- CaIrSn5 [P4/mmm, tetragonal]: r²SCAN (remark: metallic, and in good metals electrons carry most of the heat) Pugh's ratio B/G 2.83, speed of longitudinal sound waves 3.58 km s⁻¹, v_t 1.76 km s⁻¹, average speed of sound 1.97 km s⁻¹, Debye temperature (Θ_D) 203 K, κ_min 0.47 W/(m K)
- TaNbNi [Ima2]: r²SCAN elastic constant C44 63.0 GPa, elastic constant C55 86.3 GPa, elastic constant C66 86.5 GPa
- B2 IrAl, under uniaxial strain of +3% in the [110] direction, other dimensions fixed: PBEsol strain energy per atom 14.55 meV/atom, uniaxial stress (+ tensile, − compressive) 11.16 GPa
- β-cadmium diphosphide [P43212, tetragonal]: r²SCAN volume 23.4 A^3/atom [experiment: volume 23.04 Å³/atom (diffraction)]